compound	space group	method	remark	K/G	longitudinal sound velocity [km s⁻¹]	shear wave velocity [km s⁻¹]	average acoustic velocity [km s⁻¹]	Debye characteristic temperature [K]	minimum lattice thermal conductivity [W/(m·K)]	measured
Al1 P1 Sr1	#62	DFT (r2SCAN)	metallic, and in good metals electrons carry most of the heat	1.43	5.73	3.45	3.81	390	0.83	-
Co2(OH)3Br	C2/m	r2SCAN+U	-	2.42	4.90	2.53	2.83	373	1.1	-
YbPtGe	Pnma	DFT (r2SCAN)	metallic, and in good metals electrons carry most of the heat	2.51	3.70	1.89	2.12	236	0.58	-
hafnium oxysulfide	#198	DFT (r2SCAN)	-	2.33	5.38	2.81	3.14	377	0.99	-
YPd6Cu6	Immm	DFT (r2SCAN)	metallic, and in good metals electrons carry most of the heat	2.86	4.83	2.36	2.65	326	0.91	-
Ca5 Sb1 Sn2	#140	DFT (r2SCAN)	-	1.33	4.47	2.74	3.03	286	0.56	-
Bi12 Ni4 Sr1	#204	r2SCAN+rVV10	metallic, and in good metals electrons carry most of the heat	2.83	3.14	1.54	1.73	173	0.39	-
Al1 Cu1 Sc1 Y1	#216	DFT (r2SCAN)	metallic, and in good metals electrons carry most of the heat	2.18	5.25	2.80	3.13	340	0.80	-
La3 Sr3 Te8 Y1	#166	r2SCAN+rVV10	metallic, and in good metals electrons carry most of the heat	1.77	3.63	2.06	2.29	205	0.39	-
V5Mo2	C2/m	DFT (r2SCAN)	metallic, and in good metals electrons carry most of the heat	4.22	6.08	2.58	2.92	361	1.1	-
potassium tetrasilicate	#2	DFT (r2SCAN)	-	1.30	4.57	2.81	3.11	369	0.90	-
Nb5 Pt2 Ti1	#115	DFT (r2SCAN)	metallic, and in good metals electrons carry most of the heat	2.26	5.53	2.92	3.26	377	0.95	-
B18 Ba2 Y1	#123	DFT (r2SCAN)	metallic, and in good metals electrons carry most of the heat	1.32	8.82	5.42	5.98	810	2.3	-
nickel	#166	DFT (r2SCAN)	metallic, and in good metals electrons carry most of the heat	2.09	6.15	3.33	3.71	504	1.5	Ni (Fm-3m): longitudinal speed of sound 5480 m/s, transverse speed of sound 3 km/s (polycrystal, 295 K), mean speed of sound 3.367 km/s (Debye average of CRC Handbook measured speeds), Debye temperature 375 K (coarse-grained)
Al4 Ir1 Ni1 Sc2	#38	DFT (r2SCAN)	metallic, and in good metals electrons carry most of the heat	1.91	5.99	3.33	3.71	434	1.1	-
Ga1 Sc6 Sn2	#189	DFT (r2SCAN)	metallic, and in good metals electrons carry most of the heat	1.62	5.40	3.14	3.48	364	0.80	-